Calculated properties

formula, space group, case, functional, remark, result, measured
titanium manganese arsenide (TiMnAs), #189, uud spin arrangement, AM05, "doubtful: the average over energy may be far from the value at the Fermi level itself, and can even change the other way", density of states within about 0.2 eV of the Fermi level 0.610 states/eV per atom, -
zirconium niobium silicide (Zr2NbSi2), #127, "(100) surface plane, film thickness 10.3 Å", HSEsol, -, computed band gap 0.00 eV, -
intermetallic Cu2Co3PtAl2, #47, using the Ir2Co3PtAl2 cell parameters, HISS, -, density of states within about 0.2 eV of the Fermi level 0.318 states/eV per atom; spin polarisation near the Fermi level -19.96 %; largest spin moment on one atom 1.958 μB, -
AsIr2Pd2Sb, #99, -, DFT (PBEsol), -, density of states within about 0.2 eV of the Fermi level 0.159 states/eV per atom, -
Ca5Zn2Bi, I4/mcm, -, DFT (r2SCAN), -, magnetisation 0.066 T; spin polarisation at Fermi level 30 %, -
CdGa2SiAs4, I-42m, -, hybrid DFT (HSE06), -, computed least direct gap 1.25 eV, -
Mg3SeS2, Immm, S vacancy, hybrid DFT (HSE06), further charges may be stable, transition level above valence band (+2/+1) 1.90 eV; transition level below conduction band (+2/+1) 1.33 eV; transition level above valence band (+1/0) 2.25 eV; transition level below conduction band (+1/0) 0.97 eV, -
Ag2Ga2S3Se, #5, mobile holes (h⁺), HSE06 + spin-orbit coupling, -, Seebeck coefficient at 300 K (doping 1e+18 per cm³) 503 μV/K; Seebeck coefficient at 300 K (doping 1e+19 per cm³) 312 μV/K; Seebeck coefficient at 300 K (doping 1e+20 per cm³) 163 μV/K; Seebeck coefficient at 300 K (doping 1e+21 per cm³) 82 μV/K, -
Sc3Co8Ga, R3m, -, r²SCAN + spin-orbit coupling, -, magnetic anisotropy constant 0.35 MJ/m³; magnetic anisotropy energy 0.043 meV per magnetic atom; magnetic anisotropy field 1.1 T; magnetic hardness parameter 0.83; bound on the energy product 126 kJ/m³; spin magnetisation 0.79 T, -
La4MgAgZn2, R-3m, -, DFT (r2SCAN), -, reflectance (450 nm) 58 %; reflectance (550 nm) 59 %; reflectance (633 nm) 59 %; reflectance (650 nm) 59 %, -
CsAlSiO4, Pna21, -, DFT (r2SCAN), -, highest polar longitudinal frequency 1163 cm-1, -
O17Si9(10-10) slab, #144, -, DFT (r2SCAN), may be polar, surface energy 1.76 J/m², -
actinium cobalt chloride (Ac4CoCl5), #71, -, r²SCAN+rVV10, -, nearest neighbours (Co–Ac) 2.86 Å; nearest neighbours (Ac–Cl) 3.05 Å, -
MnO13Te6, #148, -, r²SCAN+U, -, "electrons per atom (filled shells, O 2p) 5.0; band centre from the valence band top (filled shells, O 2p) -3.61 eV", -
Y2Rh5InAl2, P4/mbm, -, DFT (r2SCAN), -, resistivity times mean free path along worst axis 32.9 ×10⁻¹⁶ Ω m², -
silver zinc tin sulfide, #82, N at the S position (N_S), hybrid DFT (HSE06), -, transition level above valence band (0/-1) 0.56 eV; transition level below conduction band (0/-1) 1.07 eV, -
ordered In0.25Al0.75P, #215, "P monovacancy (V_P), at the allowed chemical potentials that minimize its formation energy", r²SCAN with HSE06 band edges, -, formation energy with Fermi level at valence band top (charge +3) 1.11 eV; formation energy with Fermi level at valence band top (charge +2) 1.53 eV; formation energy with Fermi level at valence band top (charge +1) 1.72 eV; formation energy with Fermi level at valence band top (charge 0) 3.35 eV; formation energy with Fermi level at valence band top (charge -1) 5.13 eV; formation energy with Fermi level at valence band top (charge -2) 7.48 eV, -
lithium chromium iron oxide (Li4CrFe3O8), #10, biaxially strained by -0.8% in the (001) plane, DFT (PBEsol), -, density of states within about 0.4 eV of the Fermi level 0.515 states/eV per atom; spin polarisation near the Fermi level -59.19 %; largest spin moment on one atom 2.560 μB, -
AlNOZn, #31, -, r²SCAN+rVV10, -, formation energy -1.73 eV per atom, -
Bi2Sc5Si2, #64, -, DFT (r2SCAN), -, interband ε2 (0.5 eV) 25; interband ε2 (0.75 eV) 24; interband ε2 (1 eV) 23; interband ε2 (1.25 eV) 20; interband ε2 (1.5 eV) 22; interband ε2 (2 eV) 16, -
NaSrAs, P-62m, electrons, HSE06 + spin-orbit coupling, -, Seebeck coefficient at 600 K (doping 1e+18 per cm³) -338 μV/K; Seebeck coefficient at 600 K (doping 1e+19 per cm³) -159 μV/K; Seebeck coefficient at 600 K (doping 1e+20 per cm³) -66 μV/K, -
niobium arsenide, #109, -, DFT (LDA), -, volume 16.8 Å³ per atom, volume 17.39 Å³/atom (diffraction)
chromium manganese gallium carbide (CrMnGaC), #160, -, DFT (r2SCAN), -, volume 11.4 Å³ per atom, -
B2CoIrN2Y2, #115, -, DFT (r2SCAN), "metallic, and in good metals electrons carry most of the heat", bulk over shear modulus 1.88; longitudinal sound speed 6.66 km/s; transverse sound speed 3.71 km/s; mean sound speed 4.14 km/s; Debye temperature 538 K; minimum lattice thermal conductivity 1.5 W/(m K), -
Cu2Fe3O8Se2Sr4, #139, -, DFT (r2SCAN), -, rms displacement along one axis at 298 K (Sr) 0.088 Å; rms displacement along one axis at 298 K (Cu) 0.121 Å; rms displacement along one axis at 298 K (Fe) 0.069 Å; rms displacement along one axis at 298 K (O) 0.099 Å; rms displacement along one axis at 298 K (Se) 0.094 Å, -
ordered In0.4Ga0.6, #166, -, DFT (r2SCAN), -, reflectance (450 nm) 91 %; reflectance (550 nm) 91 %; reflectance (633 nm) 90 %; reflectance (650 nm) 90 %, -
"R-3m AgInO2(01-12) on P42/mnm SnO2(110), fit 2", -, -, r²SCAN+rVV10 with HSE06 band edges, -, valence offset (film less substrate) 1.83 eV; conduction offset (film less substrate) 0.590 eV, -
fluorite calcium fluoride, -, vacancy–La defect pair (V_F–La_Ca), PBE0, La_Ca–v_F(+2) is lower with its parts further apart, transition level above valence band (+2/+1) 7.06 eV, -
intermetallic Pt2AuAl4, #12, -, DFT (r2SCAN), -, "electrons per atom (filled shells, Pt 5d) 9.1; band centre from the Fermi level (filled shells, Pt 5d) -4.27 eV; electrons per atom (filled shells, Au 5d) 9.6; band centre from the Fermi level (filled shells, Au 5d) -5.32 eV; electrons per atom (filled shells, Al 3p) 2.0; band centre from the Fermi level (filled shells, Al 3p) -4.00 eV", -
C40 CrSi2, P6222, -, r²SCAN + spin-orbit coupling, "The undoped crystal's own electrons and holes change the coefficient by 10 μV/K or more up to 10¹⁹ per cm³ at 600 K and up to 10²⁰ at 900 K, and the second set's often at heavier doping and lower temperature too. Those values hang on the gap, and on giving electrons and holes the same relaxation time. HSE06 gives these bands a gap of 1.37 eV", "undoped Seebeck coefficient (a, 300 K) -330 μV/K; undoped Seebeck coefficient (a, 600 K) -196 μV/K; undoped Seebeck coefficient (a, 900 K) -130 μV/K; undoped Seebeck coefficient (c, 300 K) 460 μV/K; undoped Seebeck coefficient (c, 600 K) 403 μV/K; undoped Seebeck coefficient (c, 900 K) 365 μV/K", -
ordered Sr0.75Ca0.25F2, #139, conduction-band electrons, HSE06 + spin-orbit coupling, -, Seebeck coefficient at 600 K (doping 1e+18 per cm³) -503 μV/K; Seebeck coefficient at 600 K (doping 1e+19 per cm³) -307 μV/K; Seebeck coefficient at 600 K (doping 1e+20 per cm³) -130 μV/K, -
Re2P–β-Ga2O3(100) interface, -, -, DFT (r2SCAN), -, interface energy 2.23 J/m², -